DFT results

## CrB-type nickel monoboride
DFT (PBEsol) results
formation energy: -0.3 eV per atom
experimental value: formation enthalpy = -46 kJ/mol (quoted from thermochemical reference data)

## orthorhombic copper diselenide (101) grown on cubic germanium(100)
r²SCAN+rVV10 results
shortest distance across: 2.42 Å
interface dipole: 0.97 eV

## SrMgAl in C2/m
r2SCAN meta-GGA results
interband ε2 (3 eV): 8.4
interband ε2 (5 eV): 2.8

## BaAg2GaGe in I-4m2
HSE06 hybrid DFT results
density of states within about 0.2 eV of the Fermi level: 0.431 states/eV per atom

## RbAg₂Cl₃, slab model of the (010) surface, thickness ≈ 8 Å, indices referred to the ordered cell, Na substituted for the outermost Ag
HISS results
electron affinity: 1.8 eV

## K₂AgP in No. 63, conduction-band electrons
r²SCAN with spin–orbit coupling results
Seebeck coefficient at 600 K (doping 1e+18 per cm³): -498 μV/K
Seebeck coefficient at 600 K (doping 1e+19 per cm³): -303 μV/K
Seebeck coefficient at 600 K (doping 1e+20 per cm³): -132 μV/K
Seebeck coefficient at 600 K (doping 1e+21 per cm³): -58 μV/K

## HfZrMoZn in F-43m, neutral Hf vacancy, 32-atom cell, from the pure elements
HSE06 hybrid DFT results
remark: doubtful: it includes the strain energy of another functional's geometry
formation energy: 3.7 eV

## AuCoTe₂ in No. 194
DFT-LDA results
remark: doubtful
density of states within about 0.2 eV of the Fermi level: 0.547 states/eV per atom

## BaCa2CuF8 in P-1
r²SCAN+U results
quadrupole coupling size (Ca): 1.79 MHz
highest NQR line (Ca): 0.362 MHz
field gradient Vzz (Cu): -15.1 ×10²¹ V/m²
field gradient's asymmetry (Cu): 0.06
quadrupole coupling size (Cu): 80.1 MHz
highest NQR line (Cu): 40.1 MHz

## NbRuB in Pmma
r2SCAN meta-GGA results
interband ε2 (3 eV): 26
interband ε2 (5 eV): 13

## La₂Co₄InGe₃ in No. 115
r2SCAN meta-GGA results
electrons per atom (filled shells, La 5d): 2.3
band centre from the Fermi level (filled shells, La 5d): -2.51 eV
electrons per atom (filled shells, La 4f): 0.2
band centre from the Fermi level (filled shells, La 4f): -1.60 eV
electrons per atom (filled shells, Co 3d): 7.8
band centre from the Fermi level (filled shells, Co 3d): -2.20 eV

## Ga2Si2O7 in P21/c
GW (G0W0@r²SCAN) results
calculated band gap: 7.1 eV

## C₁₃H₁₆N₂O₃Pd in No. 2
r²SCAN+rVV10 results
volume: 9 Å³ per atom

## LiZnP in P63/mmc
the relaxation of a second structure type (r²SCAN) results
calculated functional's gap in the half-Heusler form: 1.58 eV

## Tl₃Ba₂NpTe₆ in No. 12
r²SCAN+rVV10 results
volume: 38 Å³ per atom

## WTeSe/platinum diselenide vdW heterojunction
r²SCAN+rVV10 with HSE06 band edges results
remark: this method failed a lab check: barrier for holes
hole barrier from the lower sheet into the upper: -0.412 eV

## reidite (zirconium silicate), manganese on the zirconium site (Mn_Zr), optimal growth conditions for forming the defect
r²SCAN with HSE06 band edges results
formation energy with Fermi level at valence band top (charge +2): 1.49 eV
formation energy with Fermi level at valence band top (charge +1): 2.03 eV
formation energy with Fermi level at valence band top (charge 0): 2.87 eV
formation energy with Fermi level at valence band top (charge -1): 4.65 eV
formation energy with Fermi level at valence band top (charge -2): 7.33 eV

## Ti₄SiB in No. 124
r2SCAN meta-GGA results
interband ε2 (0.5 eV): 57
interband ε2 (0.75 eV): 39
interband ε2 (1 eV): 30
interband ε2 (1.25 eV): 24
interband ε2 (1.5 eV): 17
interband ε2 (2 eV): 18

## K3Pa2NpN6 in C2/m
r2SCAN meta-GGA results
nearest neighbours (Np–N): 2.24 Å
nearest neighbours (Pa–N): 2.27 Å
nearest neighbours (K–N): 2.96 Å

## ZrAs2 in Pnma
r2SCAN meta-GGA results
density: 6.95 g/cm³
energy above competing phases: -72 meV/atom
cohesive energy: 4.76 eV/atom
states at Fermi level: 0.12 per eV per atom

## P-1 Ca2V2O7(001) on P63/mmc MoSe2(0001)
r²SCAN+rVV10 with HSE06 band edges results
valence offset (film less substrate): -2.29 eV
conduction offset (film less substrate): 0.815 eV

## NaDyS₂ in No. 166
r²SCAN shifted to the HSE06 gap results
refractive index at long wavelengths: 2.21
electronic permittivity: 4.87
refractive index at 589 nm: 2.31
birefringence at long wavelengths: 0.113
birefringence at 589 nm: 0.138
Abbe number: 16

## Ba2LaMoO6 in C2/m, (31-1) surface, ending in O over O and O
r²SCAN+U results
calculated gap at face: 1.09 eV

## Sn₂P₅O₁₅ in No. 7
r2SCAN meta-GGA results
shear modulus: 21.4 GPa
Young's modulus: 54.8 GPa
Poisson ratio: 0.28
density: 3.40 g/cm³
hydrostatic bulk modulus: 38.2 GPa
universal anisotropy index: 0.92

## Co₂Ni₅Si₁₄ in No. 12
r2SCAN meta-GGA results
net magnetic moment: 0.0 μB per atom

## Li₇PuO₆ in No. 146
r²SCAN+U results
other spins edge below the valence band top: 0.65 eV
other spins edge above the conduction band bottom: 0.38 eV

## Na₃U₃TaN₈ in No. 166
r2SCAN meta-GGA results
net magnetic moment: 0.0 μB per atom

## MgZr6O12 in R-3
r²SCAN+rVV10 results
net magnetic moment: 0.1 μB per atom

## TiNb2V in P4/mmm
r2SCAN meta-GGA results
remark: metallic, and in good metals electrons carry most of the heat
bulk over shear modulus: 6.95
longitudinal sound speed: 4.80 km/s
transverse sound speed: 1.67 km/s
mean sound speed: 1.89 km/s
Debye temperature: 220 K
minimum lattice thermal conductivity: 0.69 W/(m K)

## BaMnTeO₆ in No. 149
r²SCAN+U results
highest mode slope: 4.9 cm-1/GPa
highest mode Gruneisen parameter: 0.70
least Gruneisen parameter of modes from 50 cm-1: -0.16
bulk modulus: 98 GPa

## C₈H₆BrN₃O₂ in No. 2, +2.4% equibiaxial strain in (001), other strain components zero
rVV10 results
hole mass (harmonic mean over directions): 2.425 m_e
energy relative to the unstrained cell: 1.442 meV/atom
mean in-plane stress, positive in tension: 0.807 GPa

## NaBa₃TaO₆ in No. 167
an estimate of Ce³⁺'s light (r²SCAN+U ΔSCF and a learned potential's force constants, scaled to measurement) results
estimated energy of Ce³⁺'s 5d-4f emission: 2.72 eV